1. ZnLa₂Si₂ (space group C2/m): r2SCAN meta-GGA average volume per atom 23.4 Å³/atom
2. BeSc₂C₂ (space group I4/mmm): r2SCAN meta-GGA average volume per atom 12.7 Å³/atom
3. AlGa₂NiIr₂Ti₃ (space group Amm2): SevenNet-0 (machine-learned potential) average volume per atom 14.8 Å³/atom
4. PdMn7 (space group Fm-3m), -2% biaxial strain in the (001) plane: DFT (PBEsol) (remark: doubtful) average volume per atom 10.9 Å³/atom
5. SnZn₂AuSr (space group Imm2): HSE06 hybrid DFT average volume per atom 22.9 Å³/atom
6. TiMo3 (space group R-3m), +1.5% biaxial strain in the (11-20) plane: r2SCAN meta-GGA average volume per atom 15.9 Å³/atom
7. In3GaP4 (space group P-4m2): DFT-LDA average volume per atom 23.5 Å³/atom
8. Y₀.₇₆₇Ge₀.₂₃₃Te (space group Imm2), substitutionally disordered alloy: r2SCAN+rVV10 (remark: The cell didn't keep the structure that is given, since its atoms moved up to 2.2 Å from their sites and it was strained by 7%, so its values are those of a distorted form) average volume per atom 30.9 Å³/atom
9. RhLi₂NaF₆ (space group R3): r2SCAN meta-GGA average volume per atom 11.2 Å³/atom
10. Al3GaPAsSb2 (space group Amm2): DFT (PBEsol) average volume per atom 25.2 Å³/atom
11. Pd₃TiSr₂As₄ (space group P4̄m2): r2SCAN meta-GGA average volume per atom 20.2 Å³/atom
12. Cd6SSe5 (space group P3m1): Stillinger-Weber (force field) average volume per atom 27.2 Å³/atom
13. Ga₃In₃SSe₅ (space group Cm), +1% biaxial strain in the (001) plane: r2SCAN+D3(BJ) average volume per atom 27.1 Å³/atom
14. MoGaSbSe₅ (space group P1): r2SCAN+rVV10 average volume per atom 25.2 Å³/atom
15. BN (space group P6̄m2): r2SCAN meta-GGA average volume per atom 9.3 Å³/atom; vs measured: BN (F-43m): volume 5.91 Å³/atom (diffraction)
16. N₂O (space group Pnma): HSE06+D3(BJ) average volume per atom 17.0 Å³/atom